{"formula": "RbYSe2", "sg": "R-3m", "case": "As_Se center", "xc": "r2SCAN+rVV10", "room-temperature emission bandwidth [eV]": 0.36, "defect Huang-Rhys factor S": 20.9}
{"formula": "Rb3YF6", "sg": "P21/c", "xc": "HSE06", "theoretical band gap Eg [eV]": 8.42}
{"formula": "zinc telluride (ZnTe)", "sg": "F-43m", "case": "under 0.5 GPa", "xc": "GW (G0W0 from PBEsol)", "theoretical band gap Eg [eV]": 2.29, "experiment": "ZnTe (F-43m) at ambient pressure: band gap = 2.26 eV (bulk)"}
{"formula": "ScMoRu2", "sg": "Fm-3m", "xc": "r2SCAN", "ρ(300 K) [μΩ·cm]": 60.1}
{"formula": "La2AuTl", "sg": "Pmma", "xc": "r2SCAN", "E_form [eV per atom]": -0.67}
{"formula": "NiRuAl2", "sg": "P4/mmm", "xc": "LDA", "θD^el [K]": 576.9}
{"formula": "Ra2BiPaO6", "sg": "C2/m", "xc": "HSE06", "theoretical band gap Eg [eV]": 4.00}
{"formula": "lithium nitrate (LiNO3)", "sg": "R-3c", "case": "(0001)-plane biaxial strain: +1.6%", "xc": "HSE06@PBE", "theoretical band gap Eg [eV]": 5.25}
{"formula": "BaAl2", "sg": "Fd-3m", "case": "compare: elements", "xc": "PBEsol", "V0 (PBEsol) [Å^3/atom]": 24.62, "E_f (PBEsol) [eV per atom]": -0.256}
{"formula": "MnF3", "sg": "C2/c", "case": "transition: Curie", "xc": "PBE force theorem", "θCW (magnetic force theorem) [K]": 167, "spin-wave bandwidth (magnetic force theorem) [meV]": 52, "spin-wave stiffness D from the magnetic force theorem [meV Å²]": 14, "experiment": "Curie-Weiss temperature = 8 K (Curie-Weiss fit 90 to 290 K, magnetic susceptibility)"}
{"formula": "cubic boron arsenide", "sg": "F-43m", "case": "under 9 GPa", "xc": "PBE", "VRH Poisson's ratio": 0.180, "longitudinal wave velocity of the polycrystalline aggregate [km s⁻¹]": 8.040, "polycrystalline transverse sound velocity [km s⁻¹]": 5.021, "θD^el [K]": 697.7, "experiment": "BAs (cubic, F-43m) at ambient pressure: Poisson's ratio = 0.22; BAs (zincblende, F-43m) at ambient pressure: Debye temperature = 800 K"}
{"formula": "AuAsTe4", "sg": "P2/m", "xc": "PBEsol", "net magnetization [μ_B/atom]": 0.00}
{"formula": "Rb5NaSe3", "sg": "Amm2", "case": "gap: G0W0, wavelength: 589, thickness: 500", "xc": "an independent-particle absorption spectrum (r2SCAN+rVV10, shifted to G0W0's gap)", "theoretical absorption onset relative to the band gap [eV]": 0.10, "spread of the absorption onset energy E_onset between polarisations [eV]": 0.18, "α(589 nm) [per μm]": 0.00, "theoretical maximum solar cell efficiency for a film 500 nm thick [%]": 0.6, "refractive index at 589 nm": 1.90, "optical birefringence at 589 nm": 0.019}
{"formula": "YAlF6", "sg": "Fm-3m", "case": "spin polarisation off", "xc": "PBE", "mass per unit volume [g/cm³]": 2.96, "cohesive energy of the solid [eV per atom]": 5.66}
{"formula": "boron nitride (BN)", "sg": "Fmm2", "xc": "rev-vdW-DF2", "theoretical band gap Eg [eV]": 3.38, "experiment": "BN (hexagonal, P63/mmc): band gap = 5.96 eV (quasi-direct)"}
{"formula": "YScIn2N4", "sg": "P4mm", "xc": "PBEsol", "effective mass of electrons [mₑ]": 0.28}
{"formula": "NaLuGe", "sg": "F-43m", "case": "temperature: 300, grain: 50", "xc": "r2SCAN", "phonon thermal conductivity κph in the direction where it is highest, from the Boltzmann equation with r2SCAN at 300 K [W/m·K]": 9.48, "minimum over directions of the lattice thermal conductivity κl at 300 K from r2SCAN Boltzmann transport [W/m·K]": 9.48, "anisotropy factor κ_lat(max)/κ_lat(min) at T = 300 K from the BTE with the r2SCAN meta-GGA": 1.00, "r2SCAN-BTE orientationally averaged lattice thermal conductivity at 300 K in the isotopically pure limit [W/m·K]": 9.52, "mean relative spectral width of the phonon modes at 300 K from Boltzmann transport theory at the r²SCAN level [%]": 2.0, "wave-like tunneling fraction of the lattice thermal conductivity at 300 K from the Boltzmann transport equation with r2SCAN [%]": 1}
{"formula": "rock-salt titanium nitride", "sg": "Fm-3m", "case": "+1.2% [001] uniaxial strain", "xc": "GFN1-xTB (tight binding)", "mean atomic volume [Å^3/atom]": 9.2, "experiment": "unstrained TiN (Fm-3m): volume = 9.49 Å³/atom (diffraction)"}
{"formula": "Sc2TlC", "sg": "P63/mmc", "xc": "phonons alone in r2SCAN, at 300 K", "r2SCAN electron mean free path at 300 K [nm]": 23.9}
{"formula": "Li7NBr4", "sg": "Immm", "xc": "r2SCAN+rVV10", "net magnetization [μ_B/atom]": 0.00}
{"formula": "Li3DyS3", "sg": "R-3", "xc": "r2SCAN", "mean atomic volume [Å^3/atom]": 19.3}
{"formula": "In2TeS", "sg": "Pmmn", "xc": "r2SCAN+rVV10", "mass per unit volume [g/cm³]": 5.10, "formation energy with respect to competing phases [meV/atom]": 32, "cohesive energy of the solid [eV per atom]": 3.26}
{"formula": "PbSn4SeTe4", "sg": "I4mm", "xc": "PET-MAD-S 1.6 (machine-learned potential)", "lowest zone-centre optic mode frequency (negative when imaginary) [cm⁻¹]": -79.16}
{"formula": "ordered Ta0.5Nb0.5C", "sg": "P4/mmm", "xc": "r2SCAN", "θD^el [K]": 684.1}